{"formula": "trigonal ZnGe₂Se₃", "sg": "P3m1", "xc": "HSE", "computed band gap [eV]": 1.21}
{"formula": "triclinic Zr₃Y₂O₉", "sg": "P1", "xc": "r²SCAN", "computed band gap [eV]": 4.63}
{"formula": "antifluorite Na2S", "sg": "Fm-3m", "case": "at 6 GPa", "xc": "PBE+D3(BJ)", "computed band gap [eV]": 3.16}
{"formula": "hcp Hf", "sg": "P6₃/mmc", "case": "under 6 GPa pressure", "xc": "GGA-PBE", "computed band gap [eV]": 0.00, "measured": "Hf (P63/mmc) at ambient pressure: band gap 0 eV (a metal, no gap)"}
{"formula": "monoclinic Ti₂SrBaO₆", "sg": "Pm", "xc": "PBEsol+U", "computed band gap [eV]": 2.54, "measured": "Ti2SrBaO6 (alloy, Pm-3m): band gap 3.46 eV (film, optical absorption edge)"}
{"formula": "fluorite-type SrCl2", "sg": "Fm-3m", "xc": "HSE06@PBE", "computed band gap [eV]": 6.69, "measured": "band gap 7.5 eV (Cl K and L2)"}
{"formula": "RbLiTiO3", "sg": "Cmcm", "xc": "HSE", "computed band gap [eV]": 5.13}
{"formula": "orthorhombic Fe₂Mn₁₀Nb₃B₄", "sg": "Immm", "xc": "r²SCAN", "computed band gap [eV]": 0.00}